Measurements on LuPO4 (I41/amd) find a formation enthalpy of -1956 kJ/mol (powder, 298.15 K, oxide-melt solution calorimetry).
Task: estimate the DFT (PBEsol) result for xenotime-type lutetium(III) phosphate.
Answer: energy of formation -3.10 eV/atom

Q: What does DFT (PBE) give for rock-salt cobalt monohydride?
A: The density is 7.84 g/cm³, the energy above competing phases is 34 meV/atom, the cohesive energy is 3.61 eV/atom and the states at Fermi level is 0.61 per eV per atom.